Calculated properties

AgCoF4 (C2/m, no. 12); r2SCAN+U; maximum spin moment within an atomic sphere 3.04 μ_B
BaMnAsF (P4/nmm, no. 129); r²SCAN; maximum spin moment within an atomic sphere 4.02 μ_B [measured: ordered moment = 3.65 μB (tetragonal ZrCuSiAs-type, for Mn, 4 K, neutron powder diffraction)]
V4Cr2Si3C3 (C2/c, no. 15); r²SCAN; maximum spin moment within an atomic sphere 1.14 μ_B; min E(other magnetic orders) − min E(altermagnetic orders) -96 meV per magnetic atom
Li7USe6 (R3, no. 146); r²SCAN; maximum spin moment within an atomic sphere 1.32 μ_B
Ce3Cu4Sn4 (Immm, no. 71); r²SCAN; maximum spin moment within an atomic sphere 0.97 μ_B
Cu2Mn3O8 (C2/m, no. 12); r2SCAN+U; maximum spin moment within an atomic sphere 2.62 μ_B
NiPt (Pmmm, no. 47); r²SCAN; maximum spin moment within an atomic sphere 0.93 μ_B [measured: Ni0.5Pt0.5 (alloy, Fm-3m): ordered moment = 0.28 μB (for Ni, magnetic diffuse neutron scattering)]
V2Cu3Sb4 (P63/mmc, no. 194); r²SCAN; maximum spin moment within an atomic sphere 1.38 μ_B; avg. spin splitting (VBM − 1 eV to VBM) 0.029 eV; avg. spin splitting (CBM to CBM + 1 eV) 0.036 eV; highest degree of spin polarisation of an electric current 0.0 %; min E(other magnetic orders) − min E(altermagnetic orders) 3.9 meV per magnetic atom
Mg2CoRuAs2 (Ibam); r²SCAN; maximum spin moment within an atomic sphere 0.83 μ_B
MnRhPtCu (Pmmm, no. 47); r²SCAN; maximum spin moment within an atomic sphere 3.87 μ_B
Mn2Pd8As (P4/mmm, no. 123); r²SCAN; maximum spin moment within an atomic sphere 4.21 μ_B
AgRuO4 (P-1, no. 2); r²SCAN; maximum spin moment within an atomic sphere 0.57 μ_B
Mn2AlSi (Pmmm, no. 47); r²SCAN; maximum spin moment within an atomic sphere 2.99 μ_B
MnNi2AgN (P4/mmm, no. 123); r²SCAN; maximum spin moment within an atomic sphere 3.23 μ_B
MnRuAl2 (P4/mmm, no. 123); r²SCAN; maximum spin moment within an atomic sphere 3.42 μ_B
NiPdCu2 (Pmmn, no. 59); r²SCAN; maximum spin moment within an atomic sphere 0.65 μ_B
MnPdS4 (Imma, no. 74); r²SCAN; maximum spin moment within an atomic sphere 2.98 μ_B; min E(other magnetic orders) − min E(altermagnetic orders) -52 meV per magnetic atom
manganese monoselenide (P4/nmm, no. 129); r2SCAN+rVV10; maximum spin moment within an atomic sphere 4.09 μ_B
Ta3Nb2Fe2 (I4/mmm, no. 139); r²SCAN; maximum spin moment within an atomic sphere 1.73 μ_B
AmAtF (P4/nmm, no. 129); r2SCAN+rVV10; maximum spin moment within an atomic sphere 6.30 μ_B
NiPd2Au (P4/mmm); r²SCAN; maximum spin moment within an atomic sphere 1.02 μ_B
orthorhombic LaTiO3 (Pnma); r2SCAN+U; maximum spin moment within an atomic sphere 0.65 μ_B; avg. spin splitting (VBM − 1 eV to VBM) 0.008 eV; avg. spin splitting (CBM to CBM + 1 eV) 0.009 eV; min E(other magnetic orders) − min E(altermagnetic orders) 2.3 meV per magnetic atom [measured: ordered moment = 0.57 μB (orthorhombic perovskite, GdFeO3-type, for Ti, neutron powder diffraction)]
Ta2Mn3Ru (P63/mmc, no. 194); r²SCAN; maximum spin moment within an atomic sphere 2.60 μ_B; min E(other magnetic orders) − min E(altermagnetic orders) -51 meV per magnetic atom
BaCo(SeO3)2 (C2/c, no. 15); r2SCAN+U; maximum spin moment within an atomic sphere 2.53 μ_B; min E(other magnetic orders) − min E(altermagnetic orders) -4.8 meV per magnetic atom